Simulation summary

Calculations on Na2CdSiSe2S2 (C2) with PET-OMAD-S (machine-learned potential) yield a B_0 of 29 GPa.
Calculations on NaCdAs (Pbca, #61) with HSEsol yield a net magnetic moment μ of 0.00 Bohr magnetons per atom.
Calculations on Y2GaSe (Cmcm, #63) with r2SCAN yield a C11 of 131 GPa, a C12 of 35.2 GPa, a C13 of 62.7 GPa, a C22 of 185 GPa, a C23 of 28.2 GPa and a C33 of 136 GPa.
With r2SCAN+U, we obtain for wolframite-type nickel molybdate (P2/c, #13) an average net Bader charge per Ni atom of 1.43 e, an average net Bader charge per Mo atom of 2.90 e and an average net Bader charge per O atom of -1.08 e.
Calculations on chrysoberyl (beryllium aluminate) with r2SCAN yield a pressure coefficient of the band gap dE_g/dP of 51.7 meV/GPa, a theoretical ∂E_g/∂(ln V) of -12.2 eV, a theoretical slope of the minimum direct gap vs. ln(V/V_0) of -12.2 eV and a bulk modulus (K) of 236 GPa. In experiments on it, the bulk modulus is 242 GPa (high-pressure X-ray diffraction).
With r2SCAN, we obtain for TaRuRh2 (P4/mmm, #123) a product of resistivity and electron mean free path along the least favourable axis of 8.11 ×10⁻¹⁶ Ω m².
With r2SCAN, we obtain for Ag2ZnAl2 (C2/c) a DOS at the Fermi level of 0.22 per eV per atom.
Calculations on electrons in SrBi2Ta2O9 (I4/mmm) with HSE06 + spin-orbit coupling yield a Seebeck coefficient at 300 K and a carrier concentration of 1e+18 cm⁻³ of -530 μV/K, a Seebeck coefficient at 300 K and a carrier concentration of 1e+19 cm⁻³ of -335 μV/K, a Seebeck coefficient at 300 K and a carrier concentration of 1e+20 cm⁻³ of -158 μV/K and a Seebeck coefficient at 300 K and a carrier concentration of 1e+21 cm⁻³ of -26 μV/K.